The element Ac has an ionization energy of 5.38 eV.

Tables give the ionization energy of Th as 6.31 eV.